Simulation summary

* TaZrC₂ [P4/mmm]: DFT-PBE density of states within about 0.2 eV of the Fermi level 0.281 states/eV per atom, mean Fermi velocity 7.645 10⁵ m/s
* bcc molybdenum, under 5 GPa pressure: DFT-PBEsol density of states within about 0.2 eV of the Fermi level 0.616 states/eV per atom, mean Fermi velocity 8.117 10⁵ m/s, Drude plasma energy (mean over directions) 9.032 eV, resistivity times mean free path, ρλ (mean over directions) 5.713 10⁻¹⁶ Ω m² [experimental value: Mo (Im-3m): product of resistivity and mean free path = 7.7 10⁻¹⁶ Ω m² (film, 295 K, by Fuchs' model, Fuchs-Sondheimer fit of resistivity against thickness); Mo (Im-3m) at ambient pressure: plasma energy = 7.2 eV (295 K, Drude fit)]
* rhombohedral elemental antimony [R-3m], ε_biax = -2.25% in the (10-10) plane: DFT (r2SCAN) (remark: doubtful: the k-mesh, or the interpolation on it, may be too coarse) density of states within about 0.2 eV of the Fermi level 0.070 states/eV per atom
* Ta₂NbC₃ [I4/mmm]: DFT (LDA) density of states within about 0.2 eV of the Fermi level 0.284 states/eV per atom
* fluorite-type Ga₂Au: revPBE density of states within about 0.2 eV of the Fermi level 0.333 states/eV per atom, mean Fermi velocity 11.31 10⁵ m/s, shear modulus (Hill average) 16.73 GPa, Young's modulus (Hill average) 46.33 GPa, elastic constant C11 80.59 GPa, elastic constant C12 60.11 GPa
* WSiC₂ [P-4m2]: AM05 density of states within about 0.2 eV of the Fermi level 0.680 states/eV per atom, mean Fermi velocity 4.002 10⁵ m/s
* TaN [P-62m]: DFT (r2SCAN) density of states within about 0.2 eV of the Fermi level 0.085 states/eV per atom, Drude plasma energy (mean over directions) 3.244 eV, Drude plasma energy (in the basal plane) 3.254 eV, Drude plasma energy (along c) 3.223 eV, resistivity times mean free path, ρλ (mean over directions) 36.15 10⁻¹⁶ Ω m², resistivity times mean free path, ρλ (in the basal plane) 34.83 10⁻¹⁶ Ω m²
* trinickel silicide (Ni₃Si) [Pm-3m], under 3 GPa pressure: AM05 (remark: doubtful) density of states within about 0.2 eV of the Fermi level 0.444 states/eV per atom
* gamma titanium monoaluminide, ε_biax = +3% in the (001) plane: DFT (r2SCAN) density of states within about 0.2 eV of the Fermi level 0.857 states/eV per atom, mean Fermi velocity 3.896 10⁵ m/s, Drude plasma energy (mean over directions) 4.892 eV, Drude plasma energy (in the basal plane) 5.108 eV, Drude plasma energy (along c) 4.427 eV, resistivity times mean free path, ρλ (mean over directions) 8.964 10⁻¹⁶ Ω m²
* AlB2-type niobium diboride, under 2 GPa pressure: DFT-PBEsol density of states within about 0.2 eV of the Fermi level 0.336 states/eV per atom, mean Fermi velocity 8.302 10⁵ m/s, Drude plasma energy (mean over directions) 8.559 eV, Drude plasma energy (in the basal plane) 8.405 eV, Drude plasma energy (along c) 8.858 eV, resistivity times mean free path, ρλ (mean over directions) 6.011 10⁻¹⁶ Ω m²
* metallic silver (Ag) [Fm-3m], under biaxial strain of +1.5% in the (001) plane, other dimensions fixed: DFT (r2SCAN) (remark: doubtful) density of states within about 0.2 eV of the Fermi level 0.264 states/eV per atom
* Ge₃C [P3m1], (11-20) surface plane, 5.4 Å thick film: DFT-PBEsol density of states within about 0.2 eV of the Fermi level 0.266 states/eV per atom
* Al [R-3m], (10-11) surface, 5.8 Å film: r2SCAN+D4 density of states within about 0.2 eV of the Fermi level 0.174 states/eV per atom
* titanium disulphide (TiS₂), ultrathin sheet, double layer, interlayer rotation 180°, S at the Ti top site: vdW-DF-cx (remark: doubtful) density of states within about 0.2 eV of the Fermi level 0.134 states/eV per atom
* B2 RuTi [Pm-3m]: DFT (r2SCAN) density of states within about 0.2 eV of the Fermi level 0.226 states/eV per atom, mean Fermi velocity 7.437 10⁵ m/s
* LaCu2 [P6/mmm], +2.4% uniaxial strain along [0001]: DFT-PBEsol density of states within about 0.2 eV of the Fermi level 0.598 states/eV per atom, mean Fermi velocity 5.490 10⁵ m/s, Drude plasma energy (mean over directions) 5.212 eV, Drude plasma energy (in the basal plane) 5.634 eV, Drude plasma energy (along c) 4.244 eV, resistivity times mean free path, ρλ (mean over directions) 11.10 10⁻¹⁶ Ω m²